{"formula": "Sb(SeO3)2", "sg": "R3", "xc": "r2SCAN+rVV10", "daylight through a 10 nm film [%]": 89, "width of hyperbolic range [eV]": 0.56, "mean interband ε2 from 800 to 2500 nm": 0.00}
{"formula": "CuSi2P3", "sg": "Imm2", "case": "conduction electrons", "xc": "HSE06 + spin-orbit coupling", "highest power factor over relaxation time (300 K) [×10¹⁰ W/(m K² s)]": 13, "highest power factor over relaxation time (600 K) [×10¹⁰ W/(m K² s)]": 40, "highest power factor over relaxation time (900 K) [×10¹⁰ W/(m K² s)]": 72}
{"formula": "Ti6RuAs2", "sg": "P-62m", "xc": "DFT (r2SCAN)", "plasma frequency [eV]": 2.55, "rms Fermi velocity [×10⁵ m/s]": 2.14, "resistivity times mean free path [×10⁻¹⁶ Ω m²]": 18.8, "lowest plasma frequency [eV]": 1.88, "highest plasma frequency [eV]": 3.52, "resistivity times mean free path along best axis [×10⁻¹⁶ Ω m²]": 10.5}
{"formula": "film of orthorhombic antiperovskite Ba3GeO (010) on cubic BN (110)", "xc": "r2SCAN+rVV10", "work of separation [J/m²]": 1.12, "shortest distance across [Å]": 1.41, "interface dipole [eV]": -2.34}
{"formula": "FrVOCl4", "sg": "C2", "xc": "r2SCAN+U+rVV10", "elastic constant (C44) [GPa]": 11.7, "elastic constant (C55) [GPa]": 8.2, "elastic constant (C66) [GPa]": 6.6, "elastic constant (C15) [GPa]": 7.1, "elastic constant (C25) [GPa]": -1.8, "elastic constant (C35) [GPa]": -3.9}
{"formula": "CaAg2Au4Sn", "sg": "R-3m", "xc": "DFT (r2SCAN)", "interband ε2 (0.5 eV)": 44, "interband ε2 (0.75 eV)": 61, "interband ε2 (1 eV)": 61, "interband ε2 (1.25 eV)": 48, "interband ε2 (1.5 eV)": 39, "interband ε2 (2 eV)": 21}
{"formula": "Nb2CoPd", "sg": "P4/mmm", "xc": "DFT (r2SCAN)", "net magnetic moment [μB/atom]": 0.0}
{"formula": "GdSi", "sg": "Pnma", "xc": "DFT (r2SCAN)", "wavelength (dip in reflectance) [nm]": 570, "reflectance (dip in reflectance) [%]": 42}
{"formula": "erniggliite (Tl2SnAs2S6)", "xc": "r2SCAN+rVV10 and r2SCAN", "strongest infrared line [cm-1]": 335, "strongest infrared line's intensity [km/mol]": 1146, "total infrared intensity [km/mol]": 3721, "highest polar longitudinal frequency [cm-1]": 406}
{"formula": "Ba2PtGaO6", "sg": "R-3m", "xc": "DFT (r2SCAN)", "volume [Å³/atom]": 14}
{"formula": "Ag6Mo10O33", "sg": "P-1", "case": "sulfur substitutional on oxygen (S(O)), site 2i at 0.04 0.62 0.63", "xc": "r2SCAN with HSE06 band edges", "remark": "further charges may be stable", "unpaired electrons (charge +2)": 0.00, "unpaired electrons (charge +1)": 1, "unpaired electrons (charge 0)": 0.00}
{"formula": "CuGaO2 (copper gallium oxide)", "sg": "Pna21", "xc": "DFT (r2SCAN)", "nearest neighbours (Ga–O) [Å]": 1.85, "nearest neighbours (Cu–O) [Å]": 1.96}
{"formula": "Cu2MgTiS4", "sg": "I-42m", "xc": "DFT (r2SCAN)", "field gradient Vzz (S) [×10²¹ V/m²]": 1.80, "field gradient's asymmetry (S)": 0.95, "quadrupole coupling size (S) [MHz]": 3.02, "highest NQR line (S) [MHz]": 1.72}
{"formula": "Pd3Te2", "sg": "R32", "xc": "DFT (r2SCAN)", "lattice constant a [Å]": 6.798, "lattice constant c [Å]": 8.065, "density [g/cm³]": 8.866, "mean distance to the nearest neighbour [Å]": 2.682, "mean distance from Te to its 6 nearest neighbours [Å]": 2.684, "observed": "Pd3Te2 (Rh3Te2 type, Cmcm): density = 9.87 g/cm³ (X-ray density, X-ray diffraction)"}
{"formula": "CaAs2O6", "sg": "P-31m", "case": "fluorine substitutional on oxygen (F(O))", "xc": "r2SCAN with HSE06 band edges", "remark": "further charges may be stable", "emission width at 300 K (hole capture at charge -1) [eV]": 0.78}
{"formula": "Ge4SbTe5 (GST-415)", "sg": "Immm", "xc": "r2SCAN+rVV10", "plasma frequency [eV]": 4.32, "rms Fermi velocity [×10⁵ m/s]": 6.80, "resistivity times mean free path [×10⁻¹⁶ Ω m²]": 20.1, "lowest plasma frequency [eV]": 4.21, "highest plasma frequency [eV]": 4.47, "resistivity times mean free path along best axis [×10⁻¹⁶ Ω m²]": 18.9}
{"formula": "Hg2As3Br", "sg": "C2/c", "xc": "r2SCAN+rVV10", "gap slope with pressure [meV/GPa]": -10.7, "computed gap slope with log volume [eV]": 0.48, "computed least direct gap slope with log volume [eV]": -1.43, "hydrostatic bulk modulus [GPa]": 45.3}
{"formula": "MgVSn", "sg": "P4/nmm", "case": "at 4 GPa", "xc": "DFT (r2SCAN)", "lattice constant a [Å]": 3.992, "lattice constant c [Å]": 7.001, "density [g/cm³]": 5.772, "mean distance to the nearest neighbour [Å]": 2.779, "mean distance from the Sn site to its 9 nearest neighbours [Å]": 2.803}
{"formula": "GdPtSn", "sg": "P-62m", "xc": "DFT (r2SCAN)", "bulk modulus [GPa]": 116}
{"formula": "Y5Ge3O", "sg": "P63/mcm", "xc": "DFT (r2SCAN)", "electrons per atom (filled shells, Y 4d)": 1.9, "band centre from the Fermi level (filled shells, Y 4d) [eV]": -2.59, "electrons per atom (filled shells, Ge 4s)": 1.3, "band centre from the Fermi level (filled shells, Ge 4s) [eV]": -8.49, "electrons per atom (filled shells, Ge 4p)": 3.2, "band centre from the Fermi level (filled shells, Ge 4p) [eV]": -2.24}
{"formula": "VRuAs", "sg": "F-43m", "case": "holes", "xc": "r2SCAN + spin-orbit coupling", "remark": "The undoped crystal's own electrons and holes change the coefficient by 10 μV/K or more up to 10¹⁹ per cm³ at 600 K and up to 10²⁰ at 900 K, and the second set's often at heavier doping and lower temperature too. Those values, of which some even have their sign reversed, hang on the gap, and on giving electrons and holes the same relaxation time. r2SCAN usually makes a gap too narrow. HSE06 gives these bands a gap of 1.08 eV", "Seebeck coefficient at 300 K (doping 1e+18 per cm³) [μV/K]": 632, "Seebeck coefficient at 300 K (doping 1e+19 per cm³) [μV/K]": 435, "Seebeck coefficient at 300 K (doping 1e+20 per cm³) [μV/K]": 245, "Seebeck coefficient at 300 K (doping 1e+21 per cm³) [μV/K]": 89}
{"formula": "In2TiO5", "sg": "Pnma", "xc": "r2SCANh", "net magnetic moment [μB/atom]": 0.0}
{"formula": "ordered Cs0.5Li0.5HgBr3", "sg": "R-3", "xc": "r2SCAN+rVV10 shifted to the HSE06 gap", "onset of direct absorption at 1 per μm [eV]": 3.62, "computed onset above band gap [eV]": 0.42, "onset of direct absorption at 10 per μm [eV]": 3.92, "direct absorption at 589 nm [per μm]": 0.00, "efficiency of an ideal solar cell 0.5 μm thick by direct absorption [%]": 1.1}
{"formula": "CuAlCl4", "sg": "P-42c", "case": "electrons", "xc": "HSE06 + spin-orbit coupling", "highest power factor over relaxation time (300 K) [×10¹⁰ W/(m K² s)]": 2.6, "highest power factor over relaxation time (600 K) [×10¹⁰ W/(m K² s)]": 7.3, "highest power factor over relaxation time (900 K) [×10¹⁰ W/(m K² s)]": 13}
{"formula": "Zr4BTe4", "sg": "C2/m", "xc": "DFT (r2SCAN)", "plasma frequency [eV]": 2.10, "rms Fermi velocity [×10⁵ m/s]": 3.86, "resistivity times mean free path [×10⁻¹⁶ Ω m²]": 45.2, "lowest plasma frequency [eV]": 0.85, "highest plasma frequency [eV]": 3.40, "resistivity times mean free path along best axis [×10⁻¹⁶ Ω m²]": 17.7}
{"formula": "SrPd4Ga2Al", "sg": "R-3m", "xc": "DFT (r2SCAN)", "states at the Fermi level [per eV per atom]": 0.46}
{"formula": "Y5AlBi2", "sg": "Pnma", "xc": "r2SCAN+rVV10", "states at Fermi level with spin-orbit coupling [per eV per atom]": 0.48}
{"formula": "GaN–In0.375Al0.625N heterointerface, pseudomorphic on GaN(0001)", "xc": "HSE06 + spin-orbit coupling", "computed first layer's gap [eV]": 3.223}
{"formula": "FeGa3O6", "sg": "C2/c", "xc": "hybrid DFT (HSE06)", "computed least direct gap [eV]": 3.96, "observed": "Ga1.5Fe0.5O3 (alloy, C2/m): smallest direct gap = 3.68 eV (film, doped, optical transmission)"}
{"formula": "NiInGaF6", "sg": "P312", "xc": "r2SCAN+U", "computed band gap [eV]": 3.5}
{"formula": "NaLi2Sb", "sg": "Amm2", "xc": "hybrid DFT (HSE06)", "formation energy [eV/atom]": -0.6}
{"formula": "ordered Sr1.5Ca0.5Zn", "sg": "P4/mmm", "case": "neutral calcium vacancy (V(Ca)), 24-atom cell, from the pure elements", "xc": "PET-MAD-S 1.6 (machine-learned potential)", "formation energy [eV]": 0.8}